According to SCAN0, orthorhombic Rb2CuAgHfTe4 (C222, orthorhombic) (at p = 1 GPa) has a computed smallest direct gap of 3.208 eV.
At the r²SCAN level, orthorhombic ordered BaIn0.75Ga0.25 (Pmm2, orthorhombic) shows a net moment of 0.00 μB per atom.
At the PBEsol level, hexagonal V5Ge3 (P63/mcm, hexagonal) ((0001) biaxial strain, ε = +3%) shows a volume of 14.2 Å³ per atom. Experimentally, unstrained V5Ge3 (P63/mcm) has a volume of 14.23 Å³/atom (diffraction).
According to r²SCAN+rVV10, orthorhombic Ca2ZrSe4 (Pbam, orthorhombic) has a field gradient Vzz (Ca) of 2.00 ×10²¹ V/m², a field gradient's asymmetry (Ca) of 0.64, a quadrupole coupling size (Ca) of 1.97 MHz, a highest NQR line (Ca) of 0.404 MHz, a field gradient Vzz (Zr) of -5.54 ×10²¹ V/m² and a field gradient's asymmetry (Zr) of 0.07.
At the r²SCAN level, orthorhombic Hf3AgN (Cmcm, orthorhombic) shows a resistivity times mean free path along worst axis of 26.2 ×10⁻¹⁶ Ω m².
According to r²SCAN, tetragonal ZrRh4Zn2Si (P4/mmm, tetragonal) has an electrons per atom (filled shells, Si 3p) of 2.9 and a band centre from the Fermi level (filled shells, Si 3p) of -4.80 eV.
At the HSE06 level, SiSeS (C2/m) shows an electronic permittivity of 4.25, a refractive index of 2.06, a birefringence of 0.440, a reflectance below the gap of 0.120 and an electronic polarisability of 9.77 Å³ per formula unit.
At the r²SCAN level, orthorhombic YHfZn4 (Pmmm, orthorhombic) shows an elastic constant (C11) of 121 GPa, an elastic constant (C12) of 63.4 GPa, an elastic constant (C13) of 68.0 GPa, an elastic constant (C22) of 202 GPa, an elastic constant (C23) of 48.8 GPa and an elastic constant (C33) of 185 GPa.
According to r²SCAN+D3(BJ), Ti2SnSe6 (P-3m1) (on the lattice of Hf2SnSe6) (remark: without LO-TO splitting) has a top optical phonon of 265 cm⁻¹.
At the r²SCAN level, monoclinic Ca3CuIrO6 (C2/c, monoclinic) shows an electron density of states mass of 16 m_e, an effective density of conduction states at 300 K of 1.6e+21 per cm³, a distance to the next conduction band of its spin of 0.40 eV, a hole mass of 3.5 m_e, a hole density of states mass of 3.9 m_e and an effective density of valence states at 300 K of 1.9e+20 per cm³.
According to r²SCAN+rVV10 shifted to the HSE06 gap, rhombohedral ScHBr2 (R3m, rhombohedral) has a refractive index at 589 nm (across c) of 2.41 and a refractive index at 589 nm (along c) of 2.25.
According to r²SCAN+rVV10, DyZrSb (I4/mmm) has a quadrupole coupling size (Sb) of 29.3 MHz and a highest NQR line (Sb) of 8.78 MHz.
According to r²SCAN, cubic LaMgAuSn (F-43m, cubic) has an electrons per atom (filled shells, La 5d) of 2.5, a band centre from the Fermi level (filled shells, La 5d) of -2.84 eV, an electrons per atom (filled shells, La 4f) of 0.2, a band centre from the Fermi level (filled shells, La 4f) of -1.62 eV, an electrons per atom (filled shells, Au 5d) of 9.7 and a band centre from the Fermi level (filled shells, Au 5d) of -4.54 eV.
According to r²SCAN, orthorhombic Ir2NiGe (Fmmm, orthorhombic) has a plasma frequency of 2.18 eV, a rms Fermi velocity of 2.03 ×10⁵ m/s, a resistivity times mean free path of 24.6 ×10⁻¹⁶ Ω m², a lowest plasma frequency of 1.71 eV, a highest plasma frequency of 2.61 eV and a resistivity times mean free path along best axis of 18.0 ×10⁻¹⁶ Ω m².
According to r²SCAN with HSE06 band edges, an Al_Sn center in orthorhombic BeSnAsP (I212121, orthorhombic) (at the defect's most favorable μ limit) has a formation energy with Fermi level in mid gap of 0.10 eV.
At the r²SCAN+U level, layered perovskite Rb2NiF4 shows an energy of formation of -2.74 eV per atom.
According to r²SCAN, Mg3InGa12 (P4/mmm) has a width of hyperbolic range of 0.00 eV and a mean interband ε2 from 800 to 2500 nm of 112.
According to r²SCAN+rVV10 with HSE06 band edges, a MgPSe3/SnS heterobilayer has an electron barrier from the lower sheet into the upper of -0.612 eV.
According to r²SCAN, orthorhombic HfTaAs (Pnma, orthorhombic) has a states at Fermi level with spin-orbit coupling of 0.41 per eV per atom.
According to PBEsol, SrPtSn (P4/nmm) has a resistivity times mean free path, ρλ (along c) of 39.58 10⁻¹⁶ Ω m².
At the r²SCAN level, cubic TiCoPtAl (F-43m, cubic) shows an interband ε2 (3 eV) of 21 and an interband ε2 (5 eV) of 9.4.
At the r²SCAN level, orthorhombic LiBC4O8 (Pnma, orthorhombic) shows an electrons per atom (filled shells, B 2p) of 1.1, a band centre from the valence band top (filled shells, B 2p) of -7.40 eV, an electrons per atom (filled shells, C 2p) of 1.9, a band centre from the valence band top (filled shells, C 2p) of -6.55 eV, an electrons per atom (filled shells, O 2p) of 4.6 and a band centre from the valence band top (filled shells, O 2p) of -3.73 eV.
According to r²SCAN, orthorhombic RhPd3Pt4 (Immm, orthorhombic) has a states at Fermi level with spin-orbit coupling of 1.16 per eV per atom.
At the r²SCAN+rVV10 shifted to the HSE06 gap level, C12H10Li2O6 (C2/c) shows a refractive index at long wavelengths of 1.80, an electronic permittivity of 3.24, a refractive index at 589 nm of 1.89, a birefringence at long wavelengths of 0.490, a birefringence at 589 nm of 0.620 and a Abbe number of 10.
At the GW (G₀W₀@r²SCAN) level, orthorhombic MgSeO4 (Pnma, orthorhombic) shows a computed band gap of 7.15 eV.
At the r²SCAN shifted to the HSE06 gap level, tetragonal KCuFeS2 (I-4m2, tetragonal) shows a refractive index at 589 nm (across c) of 2.47 and a refractive index at 589 nm (along c) of 2.26.
At the r²SCAN level, NiAs-type AlP shows a mean Bader charge (Al) of 2.19 e and a mean Bader charge (P) of -2.19 e.
At the PBEsol level, alpha-PbO2-type GeO2 (Pbcn) (+1.5% biaxial strain in the (001) plane) shows a lowest optical phonon at the zone centre (negative if imaginary) of 182.0 cm⁻¹, a mean electronic relative permittivity of 4.697 and a long-wavelength refractive index (mean over directions) of 2.167. Experiment gives unstrained GeO2 (P42/mnm) an electronic permittivity of 4.1 (in the basal plane). Experiment gives unstrained GeO2 (quartz, P3121) a refractive index of 1.735.
According to r²SCAN with HSE06 band edges, a P_As center in monoclinic IrSbAs (P21/c, monoclinic) (at the defect's most favorable μ limit) has a formation energy with Fermi level in mid gap of 0.11 eV.
At the r²SCAN level, trigonal Nb2CTeSe (P3m1, trigonal) shows a resistivity at 300 K of 100.0 μΩ cm.
At the r²SCAN level, NaCd4P3 (R-3m) shows a bulk over shear modulus of 1.87, a longitudinal sound speed of 3.93 km/s, a transverse sound speed of 2.19 km/s, a mean sound speed of 2.44 km/s, a Debye temperature of 256 K and a minimum lattice thermal conductivity of 0.58 W/(m K).
At the r²SCAN level, rhombohedral YWN3 (R3c, rhombohedral) (at p = 2.5 GPa) shows a computed smallest direct gap of 1.942 eV.